Simulation summary

According to r²SCAN, HgZnS2 (R3m, #160) has an energy above the ground-state hull of 53 meV atom⁻¹, a cohesive energy of 2.52 eV/atom, a calculated density of 6.06 g cm⁻³ and a heat of formation with spin-orbit effects included of -0.567 eV/atom. According to r²SCAN, Rb3Lu(BO3)2 (P-3m1, #164) has a VB1–VB2 splitting of 0.18 eV. According to r2SCAN+U, ZnV7O17 (C2) (remark: the magnetic order is undecided) has a max. atomic moment of 0.68 Bohr magnetons, a magnetisation μ0M of 0.10 T and a magnetic energy difference ΔE = E_other − EFM (lowest-energy other order) of 0.0 meV per magnetic atom. At the r²SCAN level, Cu3TaS2Te2 (Cmm2) (-1.5% uniaxial strain along [010]) shows a maximum first-shell S–neighbour separation r_max of 2.358 angstrom and an average transverse strain of 0.273 %. According to r²SCAN, Ca2AuP (R3m) has an electron effective mass of 0.48 m0. At the r²SCAN level, Zr2Ni4InAl (P-3m1) shows an intensity reflection coefficient at 450 nm of 50 %, an intensity reflection coefficient at 550 nm of 46 %, an intensity reflection coefficient at 633 nm of 41 % and an intensity reflection coefficient at 650 nm of 40 %. In experiments on Bi2AlTe2BrCl4 (C2/c), the volume is 29.36 Å³/atom (100 K, diffraction). At the r2SCAN+rVV10 level, Bi2AlTe2BrCl4 (C2/c, #15) shows a cell volume per atom of 29.8 Å³/atom. At the r²SCAN level, ZnIn2SnO6 (R3) (remark: signs depend on the cell's orientation) shows a piezoelectric tensor component e11 of -0.11 C/m2, a piezoelectric tensor component e14 of 0.18 C/m2, a piezoelectric tensor component e15 of -0.24 C/m2, a piezoelectric tensor component e22 of -0.07 C/m2, a piezoelectric tensor component e31 of -0.76 C/m2 and a piezoelectric tensor component e33 of -1.24 C/m2. According to rVV10, ZrHfS3Te (P3m1, #156) has a wavenumber of the lowest-lying optical phonon at the Brillouin zone centre (negative if imaginary) of 17.94 cm^-1. According to RPBE, a (0001)-oriented HfMn6Sn6 surface (P6/mmm, #191) (slab: large) has a hydrogen adsorption energy calculated with the RPBE functional of -0.66 eV, a chlorine adsorption energy calculated with the RPBE functional of -0.92 eV and a ΔE_H* − ΔE_Cl* (RPBE) of 0.26 eV. According to rVV10, Nb3MoS8 (R3m, #160) has a wavenumber of the lowest-lying optical phonon at the Brillouin zone centre (negative if imaginary) of 77.00 cm^-1. At the r²SCAN level, MnCuZnGa (Pmmm) shows a bulk modulus B of 110 GPa. According to r2SCAN+rVV10, cubic Ag(100)/tetragonal InGaSb2(001) [zincblende (100)] has a smallest cross-interface atomic separation of 2.80 angstrom and a dipole potential step across the interface of 0.17 eV. At the GAM level, SrO2 (Cmcm) shows a wavenumber of the lowest-lying optical phonon at the Brillouin zone centre (negative if imaginary) of 73.02 cm^-1, an average electronic part of the relative permittivity of 2.775 and a direction-averaged n(0) of 1.666. According to r²SCAN, a Hf2Cu contact to ZnO(0001) has a specific interface energy γi of -4.58 J m⁻². At the r²SCAN level, Fe5Si (P4/mmm, #123) shows a C_abs/V of a small sphere in water (400–700 nm) of 15 μm²/μm³ and a C_abs/V of a small sphere in water (700–1350 nm) of 4.8 μm²/μm³. Measurements on Cs3Mo2Cl9 (P63/mmc) find a volume of 29.07 Å³/atom (diffraction). At the r2SCAN+U+rVV10 level, Cs3Mo2Cl9 (P63/mmc) shows a cell volume per atom of 29.2 Å³/atom. According to r²SCAN, a (100)-oriented Ga2SiSe surface (I-42d, #122) has a surface energy per unit area of 0.78 J m⁻². At the r2SCAN+rVV10 level, F-43m SiC(110) on Ia-3 Y2O3(110) shows a work of separation of 1.85 J m⁻², a smallest cross-interface atomic separation of 1.68 angstrom and a dipole potential step across the interface of 3.08 eV. At the r2SCAN+D3(BJ) level, Ag2HOCl (P4mm) shows a wavenumber of the lowest-lying optical phonon at the Brillouin zone centre (negative if imaginary) of 25.40 cm^-1. At the rVV10 level, beta-indium(II) selenide (P63/mmc, #194) (-1% uniaxial strain along [11-20]) shows a wavenumber of the lowest-lying optical phonon at the Brillouin zone centre (negative if imaginary) of 16.01 cm^-1. At the GGA-PBEsol level, YMnIn (C2/m) shows an enthalpy of formation of -0.17 eV/atom. According to r²SCAN, Ti2Cu4Zn (Immm, #71) has a free-carrier plasma frequency of 4.48 eV, an rms electron group velocity at EF of 4.25 ×10⁵ m/s, a figure of merit ρ0λ of 11.1 ×10⁻¹⁶ Ω m², a smallest principal plasma frequency of 2.54 eV, a largest principal value of ωp of 6.50 eV and a resistivity × MFP along the best axis of 5.56 ×10⁻¹⁶ Ω m². According to r²SCAN, Ca3Cu4Zn4 (I-43m, #217) has a Tc with μ* = 0.10 of 0.00 K and a Tc with μ* = 0.16 of 0.00 K. At the r²SCAN level, Mn2Cu5Au5 (C2/m, #12) shows a largest sphere-integrated spin magnetisation of 4.16 Bohr magnetons. At the r2SCAN+rVV10 level, BaPdCl4 (Pbcn, #60) shows an energy above the ground-state hull of 16 meV atom⁻¹, a cohesive energy of 3.84 eV/atom and a calculated density of 4.02 g cm⁻³. At the r²SCAN level, MoPd8 (I4/mmm, #139) (-1.5% biaxial strain in the (001) plane) shows a cell volume per atom of 14.7 Å³/atom. At the HSE06+SOC level, electrons in SrCaZr2O6 (Cmmm) shows a Seebeck coefficient S at room temperature and doping concentration 1e+18 cm⁻³ of -486 μV K⁻¹, a Seebeck coefficient S at room temperature and doping concentration 1e+19 cm⁻³ of -294 μV K⁻¹, a Seebeck coefficient S at room temperature and doping concentration 1e+20 cm⁻³ of -131 μV K⁻¹ and a Seebeck coefficient S at room temperature and doping concentration 1e+21 cm⁻³ of -35 μV K⁻¹. According to r2SCAN+D3(BJ), a 2D sheet of ScHfTe4 (P2/m, #10) (3 layers) has a cleaving energy of 0.42 J m⁻². At the a dielectric-dependent hybrid+SOC level, K0.5Ag0.5NbO3/Ba0.5Sr0.5TiO3 on Ba0.5Sr0.5TiO3(001) (remark: this method failed a lab check: barrier for electrons) shows a ΔEc (Ba0.5Sr0.5TiO3 relative to K0.5Ag0.5NbO3) of 0.504 eV. According to r2SCAN shifted to the HSE06 gap, Na3Cd2NpS6 (C2/m, #12) has a n (λ = 589 nm, E nearly ⊥ ab) of 2.48, a n (λ = 589 nm, E at 8° to a) of 2.92 and a refractive index along the b axis at 589 nm of 3.22. According to r2SCAN+rVV10, K4TiS4 (P42/nmc, #137) has an ab-plane effective electron mass of 7.6 m0 and an electron mass parallel to the c-axis of 9.0 m0.